{"compound": "SrSi2", "space_group": "P-3m1", "method": "WC", "remark": "without LO-TO splitting", "top optical phonon [cm-1]": 413}
{"compound": "Sn2P2Se6", "space_group": "Pc", "observed": "band gap 2.0 eV (77 K)", "method": "HSE06", "calculated band gap [eV]": 2.00}